[HISS] delafossite CuFeO2 (remark: without LO-TO splitting): top optical phonon = 732 cm-1; vs lab value: highest zone-centre phonon 692 cm⁻¹ (delafossite 3R rhombohedral, single crystal, 300 K, polarized micro-Raman)
[r²SCANh] chalcopyrite ZnSnAs2: net moment = 0.00 μB/atom
[r²SCAN] tetragonal Ta4Nb2Mo3W3 [No. 139]: density = 14.48 g/cm³, mean distance to the nearest neighbour = 2.788 Å, lattice constant a = 4.558 Å, lattice constant c = 19.32 Å, mean distance from Mo to its 8 nearest neighbours = 2.790 Å, mean distance from W to its 8 nearest neighbours = 2.790 Å
[PBEsol] rhombohedral MnCo4Ga3 [No. 166], substitutional Ge impurity at the Ga site (GeGa) (14-fold site), 1 out of 12: substitution energy = 0.03 eV
[r²SCAN+rVV10] rhombohedral Dy6MoO12 [No. 148] (remark: 4f moments left out): net moment = 0.00 μB/atom
[r²SCAN] tetragonal Zr3Cu2Al [No. 123]: density = 6.61 g/cm³
[PBEsol] Nb2CuCS2 [P3m1], -1.5% biaxial strain in the (11-20) plane: lowest optical phonon at the zone centre (negative if imaginary) = 101.3 cm⁻¹
[r²SCAN] orthorhombic WMoNi6 [No. 25]: unscreened plasma energy of free electrons = 3.77 eV, least unscreened plasma energy over polarisations = 2.50 eV, lowest plasmon = 15.56 eV, sunlight absorbed by an opaque piece = 37 %, daylight through a 10 nm film = 9 %, width of hyperbolic range = 0.00 eV
[N12-SX] trigonal SrTa2O6 [No. 162]: theoretical smallest direct gap = 6.180 eV; vs lab value: SrTa2O6 (orthorhombic, Pnma): band gap 4.4 eV
[r²SCAN+rVV10] orthorhombic SbAsTe3 [No. 62], at a temperature of 300 K: lattice thermal conductivity (b) = 1.4 W/(m K)
[HSE06] trigonal Cd2HgSe2Te [No. 156], substitutional S impurity at the Te site (STe), 1 out of 4: theoretical widest gap near the Fermi level = 0.584 eV, theoretical gap between filled and empty levels = 0.584 eV
[r²SCAN] trigonal CsK2Sc(PO4)2 [No. 164]: volume = 14.8 Å³/atom; vs lab value: volume 14.72 Å³/atom (293 K, diffraction)
[r²SCAN+SOC] cubic YAu5 [No. 216], substitutional Ni impurity at the Au site (NiAu) (6-fold site), dopant: Ni, 5%: density of states within about 0.4 eV of the Fermi level = 0.471 states/eV per atom
[r²SCAN+U] triclinic Co2Fe3V(PO4)6 [No. 1]: bulk modulus = 143 GPa
[r²SCAN] monoclinic Gd(SeO4)Cl [No. 12]: electron mass (along b) = 3.3 m_e, electron mass (along c) = 4.8 m_e, electron mass (normal to the bc plane) = 20 m_e
[r²SCAN] orthorhombic Hf2MoZn2 [No. 65]: states at the Fermi level per eV per atom of its element (Hf 5d) = 0.82, states at the Fermi level per eV per atom of its element (Mo 4d) = 0.84, states at the Fermi level per eV per atom of its element (Zn 3d) = 0.016
[r²SCAN with spin–orbit coupling] tetragonal Cs2GeBr2Cl4 [No. 139]: valence spin splitting = 0.00 meV, valence spin splitting coefficient α = 0.00 eV Å, conduction spin splitting = 0.00 meV, conduction spin splitting coefficient α = 0.00 eV Å
[r²SCAN] MgAgAs-type ErNiSb: powder d = 171 pm/V, largest d with pump and harmonic polarised alike = 234 pm/V, refractive index = 4.074, Miller ratio = 0.045 pm/V
[a sum over the Fermi surface (r²SCAN on LDA's structure, without spin-orbit coupling)] monoclinic Y2RuGe2 [No. 12]: mean plasma frequency = 2.12 eV, lowest plasma frequency of any direction = 1.78 eV, highest plasma frequency of any direction = 2.39 eV, root-mean-square Fermi velocity = 2.46 10⁵ m/s, resistivity times mean free path = 29.7 10⁻¹⁶ Ω m², resistivity times mean free path, along the best axis = 22.3 10⁻¹⁶ Ω m²
[r²SCAN+D3(BJ)] AuAsTe [Cm]: density of states within about 0.2 eV of the Fermi level = 0.311 states/eV per atom
[SevenNet-0 (machine-learned potential)] triclinic Cd3GeO4 [No. 1]: energy of formation = -1.14 eV/atom
[r²SCAN] orthorhombic TiWP2 [No. 44]: states at Fermi level with spin-orbit coupling = 0.09 per eV per atom, cohesive energy with spin-orbit coupling = 5.62 eV/atom
[r²SCAN] monoclinic Ca3Ni2Zn4 [No. 12]: mean Bader basin volume (Ca) = 14.5 Å³, mean Bader basin volume (Ni) = 19.8 Å³, mean Bader basin volume (Zn) = 23.7 Å³
[r²SCAN] monoclinic La2SiO5 [No. 14]: mean linear thermal expansion (1000 K) = 7.0 ppm/K, mean linear thermal expansion (1300 K) = 7.1 ppm/K
[r²SCAN] double perovskite La2MgSnO6, at a temperature of 300 K: frequency below which heat is carried (50%) = 50 cm-1, frequency below which heat is carried (90%) = 135 cm-1
[MACE-MPA-0 (machine-learned potential)] tetragonal ZrPd2Au [No. 139]: lowest optical phonon at the zone centre (negative if imaginary) = 115.0 cm⁻¹
[r²SCAN] monoclinic HfO2, La–H complex (La_Hf–H_i): transition level above valence band (+1/0) = -0.07 eV, transition level above valence band (0/-2) = 3.35 eV
[r²SCAN] rhombohedral GeTa(PO4)3 [No. 161] (remark: signs depend on the cell's orientation): second-harmonic coefficient (d33) = -2.03 pm/V, second-harmonic coefficient (d22) = 1.01 pm/V, second-harmonic coefficient (d31) = 0.84 pm/V
[r²SCAN+rVV10] tetragonal Ca4ScTe5 [No. 139]: plasma frequency = 1.96 eV, rms Fermi velocity = 4.17 ×10⁵ m/s, resistivity times mean free path = 55.2 ×10⁻¹⁶ Ω m², lowest plasma frequency = 0.72 eV, highest plasma frequency = 2.35 eV, resistivity times mean free path along best axis = 39.3 ×10⁻¹⁶ Ω m²
[r²SCAN] alpha-Sb2Te3: theoretical band gap = 0.50 eV; vs lab value: band gap 0.28 eV
[r²SCAN with spin–orbit coupling] tetragonal CdSiN2 [No. 122], electrons: Seebeck coefficient at 900 K (doping 1e+18 per cm³) = -494 μV/K, Seebeck coefficient at 900 K (doping 1e+19 per cm³) = -298 μV/K, Seebeck coefficient at 900 K (doping 1e+20 per cm³) = -127 μV/K
[r²SCAN] cubic CoSb3 [No. 204]: volume = 23.2 Å³/atom; vs lab value: volume 23.69 Å³/atom (diffraction)